{"compound": "TmPdAl", "space_group": "#62", "method": "r2SCAN", "remark": "metallic, and in good metals electrons carry most of the heat", "bulk over shear modulus": 2.95, "longitudinal sound speed [km/s]": 4.27, "transverse sound speed [km/s]": 2.06, "mean sound speed [km/s]": 2.32, "Debye temperature [K]": 258, "minimum lattice thermal conductivity [W/(m K)]": 0.65}
{"compound": "Mg6Ir2Pd", "space_group": "#164", "method": "r2SCAN", "states at the Fermi level per eV per atom of its element (Ir 5d)": 0.23, "states at the Fermi level per eV per atom of its element (Pd 4d)": 0.066}
{"compound": "CaLa2N", "space_group": "#164", "method": "r2SCAN+rVV10", "absorption of a small sphere in water (400 to 700 nm) [μm²/μm³]": 41, "absorption of a small sphere in water (700 to 1350 nm) [μm²/μm³]": 7.2}
{"compound": "SrSb4O6Br2", "space_group": "#139", "system": "-1.5% equibiaxial strain in (001)", "method": "PBEsol+D3(BJ)", "remark": "doubtful: the gap is so narrow that the bands may be crossed or inverted", "calculated smallest direct gap [eV]": 0.869}
{"compound": "monoclinic Cu2GeS3", "space_group": "Cc", "measured": "band gap = 1.65 eV (powder, 295 K, quantum-efficiency edge)", "method": "HSE06", "calculated least direct gap [eV]": 1.20}
{"compound": "BaSrSi", "space_group": "#62", "method": "PET-OMAD-S (machine-learned potential)", "formation energy [eV per atom]": -0.38}
{"compound": "Ca2Cu3InGa4", "space_group": "#115", "method": "r2SCAN", "shear modulus [GPa]": 33.0, "Young's modulus [GPa]": 86.2, "Poisson ratio": 0.31, "density [g/cm³]": 5.92, "hydrostatic bulk modulus [GPa]": 73.5, "universal anisotropy index": 0.33}
{"compound": "BaBeSi", "space_group": "#129", "method": "rev-vdW-DF2", "volume [Å³ per atom]": 22.7}
{"compound": "MgSiPAs", "space_group": "I212121", "method": "MN12-SX", "hole mass (harmonic mean over directions) [m_e]": 0.346}
{"compound": "Ba2Mg3In4Al", "space_group": "#115", "method": "r2SCAN", "states at the Fermi level per eV per atom of its element (Ba 5d)": 0.53, "states at the Fermi level per eV per atom of its element (In 5s)": 0.035, "states at the Fermi level per eV per atom of its element (In 5p)": 0.55, "states at the Fermi level per eV per atom of its element (Al 3p)": 0.16}
{"compound": "amorphous La57Ta37Ba6 oxide", "method": "r2SCAN+rVV10", "remark": "a learned potential made the glass", "density [g/cm³]": 7.04}
{"compound": "tetragonal perovskite potassium manganese fluoride", "space_group": "#140", "measured": "Néel temperature = 86.6 K (by photopyroelectric calorimetry, on a single crystal); KMnF3 (Pm-3m): Curie-Weiss temperature = -158 K", "method": "r2SCAN+U", "Neel temperature [K]": 81, "mean field temperature [K]": 113, "Curie Weiss temperature [K]": -122, "magnon bandwidth [meV]": 12, "fastest magnon speed [km/s]": 4.4}
{"compound": "Ti2CN4", "space_group": "#164", "method": "r2SCAN", "hole mass (harmonic mean over directions) [m_e]": 1.547}
{"compound": "Rh5NiIn6", "space_group": "P2/m", "system": "neutral In vacancy (next to 6 In, 1 Ni and 7 Rh), 24-atom cell", "method": "TM", "density of states within about 0.4 eV of the Fermi level [states/eV per atom]": 0.414}
{"compound": "Cr5B4", "space_group": "#63", "method": "r2SCAN", "density [g/cm³]": 6.31, "energy above competing phases [meV/atom]": 134, "cohesive energy [eV/atom]": 4.93, "states at Fermi level [per eV per atom]": 0.49}
{"compound": "LiHoCdP2", "space_group": "I-4m2", "method": "r2SCAN", "formation energy [eV per atom]": -0.75}
{"compound": "Y11Ta5O28", "space_group": "Pm", "method": "HSE06", "calculated band gap [eV]": 1.93}
{"compound": "Sr2PdGa3", "space_group": "#187", "system": "neutral palladium self-interstitial, 24-site supercell, all Δμ = 0 relative to the elemental phases", "method": "r2SCAN", "formation energy [eV]": 0.41}
{"compound": "1L-BiOI contacted by Pb(111)", "method": "r2SCAN+rVV10", "unrelaxed work of separation [J/m²]": 0.315, "spacing [Å]": 3.60, "work function of the contact [eV]": 3.81, "change of vacuum level on adding the sheet [eV]": 0.480}
{"compound": "LiGaRh4O8", "space_group": "#216", "method": "r2SCAN", "bulk modulus [GPa]": 174}
{"compound": "amorphous Ni-W-B (28 at.% W and 22 at.% B, balance Ni)", "method": "r2SCAN", "remark": "a learned potential made the glass; this method failed its lab check", "total thermal conductivity (600 K) [W/(m K)]": 9.87}
{"compound": "amorphous hafnium yttrium silicon oxide (Hf0.71Y0.19Si0.1O1.905)", "method": "r2SCAN+rVV10", "remark": "a learned potential made the glass; this method failed its lab check; its conductivities tend to be low", "Allen-Feldman thermal conductivity at 300 K [W/(m K)]": 0.796, "thermal diffusivity at 300 K [mm²/s]": 0.323}
{"compound": "hafnium triselenide", "space_group": "#11", "method": "rev-vdW-DF2", "formation energy [eV per atom]": -1.03}
{"compound": "Ni7As2Te", "space_group": "#139", "method": "r2SCAN", "interband ε2 (0.5 eV)": 106, "interband ε2 (0.75 eV)": 35, "interband ε2 (1 eV)": 28, "interband ε2 (1.25 eV)": 22, "interband ε2 (1.5 eV)": 19, "interband ε2 (2 eV)": 15}